compound & symmetry & theory & bulk modulus [GPa] & expt. \\
\hline
C13H8Br3CuN2O & Pc & r2SCAN+rVV10 & 16 & - \\
Sc$_{4}$HfCu & P4/mmm & PET-OMat-S (machine-learned potential) & 64 & - \\
Bi2Ru2O7 & Fd-3m & r2SCAN & 189 & - \\
HfTi$_{2}$NiPd$_{3}$As$_{4}$ & Pm & r2SCAN & 141 & - \\
CuMgCoO$_{4}$ & Imma & r2SCAN+U & 192 & - \\
MoTbO4Cl & C2/m, monoclinic & r2SCAN & 80 & - \\
Cr3CAs & Cmcm & PBEsol & 228 & - \\
Pd$_{2}$Cu$_{5}$Al & Pbam & r2SCAN & 167 & - \\
BiInS2 & C2/m & r2SCAN+rVV10 & 49 & - \\
RbBrCl$_{2}$ & R$\bar{3}$m & vdW-DF-cx & 13 & - \\
Ho$_{6}$Ni$_{2}$Sn & Immm & r2SCAN & 62 & - \\
Ca$_{8}$Ir$_{2}$Sn & C2 & r2SCAN & 32 & - \\
Rb$_{2}$KPuO$_{5}$ & Immm & r2SCAN & 45 & - \\
CaPtCu4 & P-6m2 & r2SCAN & 120 & - \\
C$_{14}$H$_{14}$CdCl$_{2}$N$_{2}$O$_{4}$ & P$\bar{1}$ & r2SCAN+rVV10 & 18 & - \\
AlAsO4 & P3121 & r2SCAN & 35 & bulk modulus = 36 GPa (low-quartz type, single crystal, single-crystal X-ray diffraction in diamond-anvil cell) \\
Rh4ZnAl5 & P4/mmm & r2SCAN & 177 & - \\
Ca3Ag7Ga2 & R-3m & r2SCAN & 67 & - \\
LiCuMn$_{3}$Se$_{4}$ & P$\bar{4}$3m & r2SCAN & 52 & - \\
La$_{2}$Ag$_{3}$Zn$_{4}$Al & P$\bar{4}$m2 & r2SCAN & 76 & - \\
V$_{3}$NiRu$_{4}$ & I4/mmm & r2SCAN & 264 & - \\
wulfenite (PbMoO$_{4}$) & I4$_{1}$/a & HSE06 & 70 & bulk modulus = 71 GPa \\
Fe$_{11}$O$_{12}$ & P$\bar{1}$ & r2SCAN+U & 172 & - \\
ZrGe$_{2}$ & Cmcm & r2SCAN & 117 & - \\